According to DFT (r2SCAN), HfZrCu₂Si₄ [P4mm, #99] has a DOS at the Fermi level of 0.35 per eV per atom.

In the lab, LaB2C2 (P4/mbm) shows a volume of 11.55 Å³/atom (diffraction). At the PET-OMat-S (machine-learned potential) level, LaB₂C₂ [P4/mbm, #127] shows a volume per atom of 11.6 Å³/atom.

According to DFT (r2SCAN), V4GeAsN2 [P-6m2] has a density of 6.62 g/cm^3.

At the DFT (r2SCAN) level, LaZr₄Zn₅ [P4/mmm, #123] shows an imaginary dielectric function ε2 (interband only) at 3 eV of 14 and an imaginary dielectric function ε2 (interband only) at 5 eV of 6.1.

At the DFT (r2SCAN) level, La2RhPtGe4 [Amm2] shows an imaginary dielectric function ε2 (interband only) at 0.5 eV of 38, an imaginary dielectric function ε2 (interband only) at 0.75 eV of 33, an imaginary dielectric function ε2 (interband only) at 1 eV of 24, an imaginary dielectric function ε2 (interband only) at 1.25 eV of 20, an imaginary dielectric function ε2 (interband only) at 1.5 eV of 16 and an imaginary dielectric function ε2 (interband only) at 2 eV of 13.

At the r2SCAN+rVV10 shifted to the HSE06 gap level, C₁₃H₁₀Br₂N₂ [C2/c, #15] shows a direct absorption onset at α = 1 μm⁻¹ of 4.55 eV, a computed optical absorption onset relative to Eg of 0.07 eV, a direct absorption onset at α = 10 μm⁻¹ of 4.63 eV, an α at 589 nm (direct transitions only) of 0.00 per μm and a maximum theoretical PV efficiency for a 0.5-micrometer-thick absorber (direct absorption only) of 0.0 %.

At the HSE06+SOC level, valence-band holes in ZnGa₃ON₃ [P1, #1] shows a 600 K Seebeck coefficient when doped to 1e+18 carriers per cubic centimeter of 719 μV/K, a 600 K Seebeck coefficient when doped to 1e+19 carriers per cubic centimeter of 521 μV/K, a 600 K Seebeck coefficient when doped to 1e+20 carriers per cubic centimeter of 327 μV/K and a 600 K Seebeck coefficient when doped to 1e+21 carriers per cubic centimeter of 155 μV/K.

At the r2SCAN with HSE06 band edges level, a MoSi₂/AlGaSb₂(001) stack (remark: this method failed a lab check: a barrier's change between two contacts on one III–V crystal; this method failed a lab check: a barrier's change between two nitrides or other such compounds on Si or Ge) shows a Schottky barrier height for electrons of 0.56 eV.